Computed values

Within r2SCAN+rVV10, Ba<sub>2</sub>Zn<sub>2</sub>Bi<sub>3</sub> (space group Cmcm, no. 63) is found to have an energy above the convex hull of 70 meV per atom, a cohesive energy (E<sub>coh</sub>) of 2.84 eV atom⁻¹, a density of states at the Fermi level of 0.22 per eV per atom, an unenhanced Sommerfeld coefficient γ of 3.64 mJ/(mol K²), a crystallographic density D<sub>x</sub> of 7.83 g/cm³ and a ΔE<sub>f</sub> with SOC of -0.617 eV atom⁻¹.
Within r²SCAN, Ce<sub>2</sub>NiN<sub>2</sub> (space group I4/mmm, no. 139) is found to have an energy above the convex hull of 0.0 meV per atom, a cohesive energy (E<sub>coh</sub>) of 5.79 eV atom⁻¹, a density of states at the Fermi level of 0.64 per eV per atom, an unenhanced Sommerfeld coefficient γ of 7.55 mJ/(mol K²) and a crystallographic density D<sub>x</sub> of 7.93 g/cm³.
Within r²SCAN, MgTiIn<sub>2</sub> (space group P4/mmm, no. 123) is found to have an energy above the convex hull of 0.0 meV per atom, a cohesive energy (E<sub>coh</sub>) of 3.01 eV atom⁻¹, a density of states at the Fermi level of 0.22 per eV per atom, an unenhanced Sommerfeld coefficient γ of 2.12 mJ/(mol K²) and a crystallographic density D<sub>x</sub> of 6.18 g/cm³.
VWMo<sub>3</sub> (space group Cmcm, no. 63) was studied in r²SCAN, where its energy above the convex hull equals 7 meV per atom, its cohesive energy (E<sub>coh</sub>) equals 5.99 eV atom⁻¹, its density of states at the Fermi level equals 0.42 per eV per atom, its unenhanced Sommerfeld coefficient γ equals 4.95 mJ/(mol K²), its crystallographic density D<sub>x</sub> equals 11.42 g/cm³ and its ΔE<sub>f</sub> with SOC equals -0.082 eV atom⁻¹.
Sc<sub>5</sub>Co<sub>2</sub>Sb (space group I4/mcm, no. 140) was studied in r²SCAN, where its energy above the convex hull equals 67 meV per atom, its cohesive energy (E<sub>coh</sub>) equals 4.44 eV atom⁻¹, its density of states at the Fermi level equals 0.70 per eV per atom, its unenhanced Sommerfeld coefficient γ equals 13.28 mJ/(mol K²), its crystallographic density D<sub>x</sub> equals 4.77 g/cm³ and its ΔE<sub>f</sub> with SOC equals -0.419 eV atom⁻¹.
Ba2Se (space group P-3m1) was studied in r2SCAN+rVV10, where its energy above the convex hull equals 85 meV per atom, its cohesive energy (E<sub>coh</sub>) equals 3.90 eV atom⁻¹, its density of states at the Fermi level equals 0.65 per eV per atom, its unenhanced Sommerfeld coefficient γ equals 4.56 mJ/(mol K²) and its crystallographic density D<sub>x</sub> equals 4.05 g/cm³.
Within r2SCAN+U, Ba<sub>10</sub>NiTi<sub>8</sub>NbO<sub>30</sub> (space group I4/mmm, no. 139) is found to have an energy above the convex hull of 15 meV per atom, a density of states at the Fermi level of 0.11 per eV per atom, an unenhanced Sommerfeld coefficient γ of 13.0 mJ/(mol K²) and a crystallographic density D<sub>x</sub> of 6.12 g/cm³.
Sr<sub>2</sub>Cu<sub>6</sub>Zn<sub>3</sub> (space group R-3c, no. 167) was studied in r²SCAN, where its energy above the convex hull equals 59 meV per atom, its cohesive energy (E<sub>coh</sub>) equals 2.94 eV atom⁻¹, its density of states at the Fermi level equals 0.43 per eV per atom, its unenhanced Sommerfeld coefficient γ equals 11.0 mJ/(mol K²) and its crystallographic density D<sub>x</sub> equals 6.63 g/cm³.
Zr<sub>2</sub>Co (space group Pnma, no. 62) was studied in r²SCAN, where its energy above the convex hull equals 41 meV per atom, its cohesive energy (E<sub>coh</sub>) equals 5.54 eV atom⁻¹, its density of states at the Fermi level equals 0.77 per eV per atom, its unenhanced Sommerfeld coefficient γ equals 5.46 mJ/(mol K²) and its crystallographic density D<sub>x</sub> equals 7.20 g/cm³. Experimentally, Zr2Co (I4/mcm) has a Sommerfeld coefficient of 27.99 mJ/(mol K²) (at a low temperature, by calorimetry).
Within r2SCAN+rVV10, Ni<sub>3</sub>FeSe<sub>8</sub> (space group C2/m, no. 12) is found to have an energy above the convex hull of 33 meV per atom, a cohesive energy (E<sub>coh</sub>) of 3.75 eV atom⁻¹, a density of states at the Fermi level of 0.43 per eV per atom, an unenhanced Sommerfeld coefficient γ of 12.1 mJ/(mol K²) and a crystallographic density D<sub>x</sub> of 6.50 g/cm³.
Within r²SCAN, RhPtIn (space group P6<sub>3</sub>/mmc, no. 194) is found to have an energy above the convex hull of 105 meV per atom, a cohesive energy (E<sub>coh</sub>) of 4.84 eV atom⁻¹, a density of states at the Fermi level of 0.65 per eV per atom, an unenhanced Sommerfeld coefficient γ of 4.59 mJ/(mol K²), a crystallographic density D<sub>x</sub> of 14.06 g/cm³ and a ΔE<sub>f</sub> with SOC of -0.319 eV atom⁻¹.
Within r²SCAN, ScRuRhIn (space group Pmmm, no. 47) is found to have an energy above the convex hull of 1 meV per atom, a cohesive energy (E<sub>coh</sub>) of 5.19 eV atom⁻¹, a density of states at the Fermi level of 0.45 per eV per atom, an unenhanced Sommerfeld coefficient γ of 4.28 mJ/(mol K²) and a crystallographic density D<sub>x</sub> of 9.27 g/cm³.
Within r²SCAN, V<sub>6</sub>BP<sub>2</sub> (space group P-62m, no. 189) is found to have an energy above the convex hull of 104 meV per atom, a cohesive energy (E<sub>coh</sub>) of 5.32 eV atom⁻¹, a density of states at the Fermi level of 0.59 per eV per atom, an unenhanced Sommerfeld coefficient γ of 12.42 mJ/(mol K²) and a crystallographic density D<sub>x</sub> of 5.90 g/cm³.
Ta<sub>14</sub>NbRh (space group Cmmm, no. 65) was studied in r²SCAN, where its energy above the convex hull equals 15 meV per atom, its cohesive energy (E<sub>coh</sub>) equals 7.79 eV atom⁻¹, its density of states at the Fermi level equals 1.01 per eV per atom, its unenhanced Sommerfeld coefficient γ equals 38.1 mJ/(mol K²), its crystallographic density D<sub>x</sub> equals 16.01 g/cm³ and its ΔE<sub>f</sub> with SOC equals -0.088 eV atom⁻¹.
Within r2SCAN+U, CsCr<sub>2</sub>TiO<sub>8</sub> (space group C2/m, no. 12) is found to have an energy above the convex hull of 55 meV per atom, a density of states at the Fermi level of 0.15 per eV per atom, an unenhanced Sommerfeld coefficient γ of 4.4 mJ/(mol K²) and a crystallographic density D<sub>x</sub> of 3.27 g/cm³.
ZrTiCoIr (space group F-43m, no. 216) was studied in r²SCAN, where its energy above the convex hull equals 48 meV per atom, its cohesive energy (E<sub>coh</sub>) equals 6.20 eV atom⁻¹, its density of states at the Fermi level equals 0.60 per eV per atom, its unenhanced Sommerfeld coefficient γ equals 5.68 mJ/(mol K²), its crystallographic density D<sub>x</sub> equals 10.22 g/cm³ and its ΔE<sub>f</sub> with SOC equals -0.645 eV atom⁻¹.
Within r²SCAN, Cu<sub>6</sub>ZnGa<sub>3</sub> (space group P2<sub>1</sub>/m, no. 11) is found to have an energy above the convex hull of 30 meV per atom, a cohesive energy (E<sub>coh</sub>) of 3.43 eV atom⁻¹, a density of states at the Fermi level of 0.25 per eV per atom, an unenhanced Sommerfeld coefficient γ of 6.0 mJ/(mol K²) and a crystallographic density D<sub>x</sub> of 8.63 g/cm³.
NbW<sub>2</sub>Se<sub>2</sub>S<sub>4</sub> (space group R3m, no. 160) was studied in r2SCAN+rVV10, where its energy above the convex hull equals 56 meV per atom, its cohesive energy (E<sub>coh</sub>) equals 5.48 eV atom⁻¹, its density of states at the Fermi level equals 0.06 per eV per atom, its unenhanced Sommerfeld coefficient γ equals 1.17 mJ/(mol K²), its crystallographic density D<sub>x</sub> equals 7.11 g/cm³ and its ΔE<sub>f</sub> with SOC equals -0.871 eV atom⁻¹.
Within r²SCAN, Ba5Pt2GaO11 (space group Pnma) is found to have an energy above the convex hull of 1 meV per atom, a cohesive energy (E<sub>coh</sub>) of 5.08 eV atom⁻¹, a density of states at the Fermi level of 0.37 per eV per atom, an unenhanced Sommerfeld coefficient γ of 16.3 mJ/(mol K²), a crystallographic density D<sub>x</sub> of 7.10 g/cm³ and a ΔE<sub>f</sub> with SOC of -2.166 eV atom⁻¹.
HfZrTi<sub>2</sub>As<sub>2</sub> (space group I4mm, no. 107) was studied in r²SCAN, where its energy above the convex hull equals 4 meV per atom, its cohesive energy (E<sub>coh</sub>) equals 5.57 eV atom⁻¹, its density of states at the Fermi level equals 0.45 per eV per atom, its unenhanced Sommerfeld coefficient γ equals 6.36 mJ/(mol K²), its crystallographic density D<sub>x</sub> equals 8.16 g/cm³ and its ΔE<sub>f</sub> with SOC equals -1.044 eV atom⁻¹.
Within r2SCAN+rVV10, La<sub>8</sub>SnBi<sub>5</sub> (space group I-4, no. 82) is found to have an energy above the convex hull of 11 meV per atom, a cohesive energy (E<sub>coh</sub>) of 4.67 eV atom⁻¹, a density of states at the Fermi level of 0.66 per eV per atom, an unenhanced Sommerfeld coefficient γ of 21.8 mJ/(mol K²), a crystallographic density D<sub>x</sub> of 7.91 g/cm³ and a ΔE<sub>f</sub> with SOC of -1.086 eV atom⁻¹.
BaAuAl3 (space group Cmcm) was studied in r²SCAN, where its energy above the convex hull equals 0.0 meV per atom, its cohesive energy (E<sub>coh</sub>) equals 3.75 eV atom⁻¹, its density of states at the Fermi level equals 0.36 per eV per atom, its unenhanced Sommerfeld coefficient γ equals 4.20 mJ/(mol K²), its crystallographic density D<sub>x</sub> equals 6.03 g/cm³ and its ΔE<sub>f</sub> with SOC equals -0.519 eV atom⁻¹.
Sr<sub>12</sub>Au<sub>5</sub>N<sub>2</sub> (space group C2/m, no. 12) was studied in r²SCAN, where its energy above the convex hull equals 43 meV per atom, its cohesive energy (E<sub>coh</sub>) equals 3.17 eV atom⁻¹, its density of states at the Fermi level equals 0.39 per eV per atom, its unenhanced Sommerfeld coefficient γ equals 17.3 mJ/(mol K²), its crystallographic density D<sub>x</sub> equals 5.34 g/cm³ and its ΔE<sub>f</sub> with SOC equals -0.635 eV atom⁻¹.
Within r²SCAN, VFe<sub>6</sub>Si (space group P4/mmm, no. 123) is found to have an energy above the convex hull of 39 meV per atom, a cohesive energy (E<sub>coh</sub>) of 4.82 eV atom⁻¹, a density of states at the Fermi level of 0.72 per eV per atom, an unenhanced Sommerfeld coefficient γ of 13.52 mJ/(mol K²) and a crystallographic density D<sub>x</sub> of 7.43 g/cm³.